DFT results

DFT-HSE06 gives FrK₄I₅ (space group No. 71) a calculated bandgap of 4.8 eV.
optB88-vdW gives LaBi₆SbS₁₂ (space group No. 11) a calculated bandgap of 1.2 eV.
PBEsol+D3(BJ) predicts that C₁₇H₁₅NO₄ (space group No. 1) (at 3 GPa) has a calculated bandgap of 2.2 eV.
DFT-HSE06 gives Ta₂Co₅NiAl₄ (space group No. 139) a calculated bandgap of 0.0 eV.
DFT-r2SCAN gives Sr₅Al₂Si₇ (space group No. 12) a calculated bandgap of 0.0 eV.
DFT-r2SCAN predicts that Ca₃Ag₄Zn₄ (space group No. 12) has a calculated bandgap of 0.0 eV.
r2SCAN+rVV10 predicts that Zn₃InAlSe₆ (space group No. 146) has a calculated bandgap of 1.9 eV.
DFT-PBEsol predicts that HfMn₂Ga₅ (space group No. 139) (spins ferromagnetic) has a calculated bandgap of 0.0 eV.
r2SCANh gives ZnVN2 (space group Pna21) a calculated bandgap of 0.6 eV.
DFT-r2SCAN predicts that MoPdPt₆ (space group No. 123) has a calculated bandgap of 0.0 eV.
DFT-HSE06 gives TiGe₃O₈ (space group No. 65) a calculated bandgap of 3.5 eV.
optB88-vdW gives AuGeSb (space group No. 216) a calculated bandgap of 0.0 eV.
DFT-HSE06 predicts that Mg₂Sc₃CrS₈ (space group No. 166) has a calculated bandgap of 2.6 eV.
DFT-r2SCAN predicts that SrInAlO₄ (space group No. 62) has a calculated bandgap of 3.6 eV.
DFT-r2SCAN gives Au₃Ga₂Sn (space group No. 51) a calculated bandgap of 0.0 eV.
PBEsol+DMFT gives Rh₂Au₃ (space group No. 139) a calculated bandgap of 0.0 eV.
DFT-HSE06 predicts that LiYCdBr6 (space group P-31c) has a calculated bandgap of 4.5 eV.
DFT-HSE06 gives the (100) surface of TiV5 (space group Cmmm) (4.3 Å film) a calculated bandgap of 0.0 eV.
DFT-HSE06 predicts that a random alloy of Mo0.381Cr0.619Si2 (space group P6222) has a calculated bandgap of 1.1 eV.
DFT-HSE06 predicts that difluorophenol (space group No. 19) has a calculated bandgap of 5.3 eV.
DFT-r2SCAN gives Mo₅B₆ (space group No. 65) a calculated bandgap of 0.0 eV.
DFT-HSE06 predicts that Sr4GeTe5 (space group I4) has a calculated bandgap of 2.5 eV.
DFT-HSE06 gives SrMnRhO₆ (space group No. 149) a calculated bandgap of 1.0 eV.
DFT-HSE06 predicts that YAgSi (space group Pnma) has a calculated bandgap of 0.0 eV.
DFT-HSE06 predicts that Rb₃RuOF₅ (space group No. 107) has a calculated bandgap of 3.3 eV.
In experiments on MgZnO2 (alloy, P63mc), the band gap is 4.5 eV (film). DD-r2SCANH predicts that MgZnO₂ (space group No. 31) (+0.8% biaxial strain in the (001) plane) has a calculated bandgap of 4.7 eV.
DFT-r2SCAN gives Sc5Hf (space group C2/m) a calculated bandgap of 0.0 eV.
Measurements on unstrained Ag3Sn (Pmmn) find a band gap of 0 eV (a metal, no gap). DFT-PBEsol predicts that Ag₃Sn (space group No. 225) (on the lattice of Pd3Sn) has a calculated bandgap of 0.0 eV.
DFT-r2SCAN gives Ce₂O₂S (space group No. 164) (+3% biaxial strain in the (0001) plane) a calculated bandgap of 0.0 eV.
r2SCAN+rVV10 gives Sr₃Ag₄Sb₄ (space group No. 71) a calculated bandgap of 0.0 eV.
DFT-HSE06 predicts that Sc₄CSeS₂ (space group No. 2) (-1.2% biaxial strain in the (001) plane) has a calculated bandgap of 0.0 eV.
GLLB-SC predicts that CaMgSe₂ (space group No. 123) (-1% biaxial strain in the (100) plane) has a calculated bandgap of 3.4 eV.